Task: estimate the PBE+D3 result for CdTe.
Answer: electron effective mass 0.07 m_e
Measurements on it find an electron mass of 0.11 m_e (298 K).

Task: estimate the a learned potential, harmonic, on a structure that the potential relaxed and DFT didn't result for Mo$_{2}$Ti$_{2}$Zr (I4/mmm, No. 139).
Answer: lowest optical phonon at Γ (negative if imaginary) by a learned potential 86 cm⁻¹, highest phonon at Γ without the LO shift by a learned potential 259 cm⁻¹, lowest phonon among the waves that double the cell (negative if imaginary) by a learned potential 35 cm⁻¹, most imaginary phonon (negative, or 0 if there is none) by a learned potential 0 cm⁻¹, top of the phonon spectrum by a learned potential 266 cm⁻¹ and mean phonon frequency by a learned potential 155 cm⁻¹

Task: estimate the r2SCAN+rVV10 result for Rb2Pt3O8 (Pmma).
Answer: volume 15.9 Å³/atom

Task: estimate the r2SCAN+rVV10 result for CdInGaSe4 (I-4).
Answer: formation energy -0.72 eV/atom

Q: What does DFT (PBEsol) give for W$_{2}$CSi (P-6m2, No. 187)?
A: The elastic constant C13 is 206.8 GPa, the elastic constant C33 is 594.4 GPa, the elastic constant C44 is 238.6 GPa, the Drude plasma energy (mean over directions) is 4.215 eV, the Drude plasma energy (in the basal plane) is 3.649 eV and the Drude plasma energy (along c) is 5.163 eV.

Q: What does r2SCAN+rVV10 give for K2PdH4F8 (P-1)?
A: The density is 2.87 g/cm³, the energy above competing phases is 36 meV/atom and the cohesive energy is 3.55 eV/atom.

Task: estimate the optB86b-vdW result for pilsenite (Bi$_{4}$Te$_{3}$).
Answer: magnetic moment 0.00 μB/atom

Task: estimate the DFT (PBEsol) result for bcc Ba.
Answer: resistivity at 300 K 30.5 μΩ cm
Experiment gives Ba (Im-3m) a resistivity of 34 μΩ cm (bcc, 300 K).

Q: What does HSE06 hybrid DFT give for AgAl3Te5 (P1)?
A: The computed band gap is 2.48 eV.

Task: estimate the DFT (PBE) result for WAlC$_{2}$ (P-6m2, No. 187).
Answer: volume 11.7 Å³/atom

Task: estimate the r2SCAN+rVV10 result for a 2D sheet of ordered W$_{0.5}$Mo$_{0.5}$Te$_{2}$ (Cm, No. 8) (4 monolayers).
Answer: cleavage energy 0.36 J/m2

Task: estimate the r2SCAN meta-GGA result for Li2TlBO4 (I-42m).
Answer: shear modulus 59 GPa and Young's modulus 150 GPa

Q: What does r2SCAN meta-GGA give for HfCdF$_{6}$ (Fm-3m, No. 225)?
A: The volume is 18.7 Å³/atom.

Task: estimate the PET-OMat-S (machine-learned potential) result for CaF2 (Fm-3m) (+3% biaxial strain in the (001) plane).
Answer: energy relative to the unstrained cell 13.06 meV/atom and mean in-plane stress, positive in tension 4.787 GPa

Q: What does DFT (PBE) give for PrAl2Si2 (P-3m1) (remark: 4f moments left out)?
A: The magnetic moment is 0.00 μB/atom.

Task: estimate the r2SCAN meta-GGA result for KCaPt4Si2 (P4/mmm).
Answer: magnetic moment 0.00 μB/atom

Task: estimate the r2SCAN meta-GGA result for IrCeGe (Pnma, No. 62).
Answer: largest atomic moment 0.61 μB, magnetisation 0.17 T, size of the spin polarisation at Fermi level 50 % and lead of parallel spins over the best other order 10 meV per magnetic atom

Q: What does r2SCAN meta-GGA give for Sc$_{5}$Cl$_{4}$F$_{11}$ (P4/mmm, No. 123)?
A: The formation energy is -3.75 eV/atom.

Task: estimate the r2SCAN meta-GGA result for a substitutional Ga impurity at the Si site in tetragonal WSi$_{2}$ (I4/mmm, No. 139) (-0.5% equibiaxial strain parallel to (001), Ga doping level 25%).
Answer: density of states within about 0.4 eV of the Fermi level 0.271 states/eV per atom

Task: estimate the r2SCAN meta-GGA result for BaAgInBi (Cmcm).
Answer: volume 31.4 Å³/atom

Task: estimate the r2SCAN meta-GGA result for YTc3B2 (P6/mmm).
Answer: formation energy -0.31 eV/atom

Task: estimate the a fit to the RPA's screening (on r2SCAN's bands) result for CaCsCl$_{3}$ (P6$_{3}$/mmc, No. 194).
Answer: inverse range of the screening 1.26 Å⁻¹

Task: estimate the DD-r2SCANH with spin-orbit coupling result for YAcBr6 (P-6).
Answer: computed band gap 5.42 eV

Task: estimate the r2SCAN meta-GGA result for Li$_{4}$H$_{3}$F (P3m1, No. 156).
Answer: magnetic moment 0.00 μB/atom

Task: estimate the r2SCAN meta-GGA result for V3TcB4 (Pmm2).
Answer: density 6.67 g/cm³, energy above competing phases -6 meV/atom, cohesive energy 6.43 eV/atom and states at Fermi level 0.44 per eV per atom

Task: estimate the r2SCAN meta-GGA result for a 2D sheet of MoTaSe$_{4}$ (Cm, No. 8) (5 monolayers).
Answer: work function 5.65 eV

Task: estimate the r2SCAN+rVV10 result for the (001) surface of TlOCl (Pmmn).
Answer: surface semilocal ionisation energy 7.81 eV and surface semilocal electron affinity 6.73 eV

Task: estimate the DFT (PBEsol) result for Ga$_{2}$ZnSc (P4/mmm, No. 123).
Answer: rise of the phonon-limited resistivity with temperature at 300 K 0.37 % per K

Q: What does r2SCAN+rVV10 give for alpha-Pd$_{3}$Nb?
A: The share of sunlight that a flat surface absorbs is 43 %, the plasmonic quality −ε1/ε2 at 633 nm is 0.00, the reflectance at 633 nm is 56 %, the transmittance of daylight through a film 10 nm thick is 14 %, the contrast of the reflectance between polarisations at 633 nm is 1 points and the mean ε2 of the transitions between bands from 800 to 2500 nm is 18.2.

Q: What does r2SCAN meta-GGA give for Li3TmCuO4 (Pmm2) (remark: 4f moments left out)?
A: The magnetic moment is 0.00 μB/atom.

Task: estimate the DFT (PBEsol) result for CaLiN (Pnma, No. 62) (-2% (001) biaxial strain).
Answer: lowest optical phonon at the zone centre (negative if imaginary) 120.7 cm⁻¹, mean electronic relative permittivity 5.908 and long-wavelength refractive index (mean over directions) 2.431

Task: estimate the DFT (PBEsol) result for AlB2-type MgB$_{2}$ (remark: doubtful).
Answer: resistivity from phonons at 300 K (in the basal plane) 6.005 μΩ cm, resistivity from phonons at 300 K (along c) 5.629 μΩ cm and electron-phonon coupling constant λ 0.599
Measurements on it find a resistivity of 9.6 μΩ cm (polycrystal, 300 K), a resistivity of 10 μΩ cm (AlB2 type, 300 K, clean sample) and an electron–phonon coupling constant of 0.9 (by McMillan's formula, from measured Tc and average phonon energy, mu* = 0.1 assumed).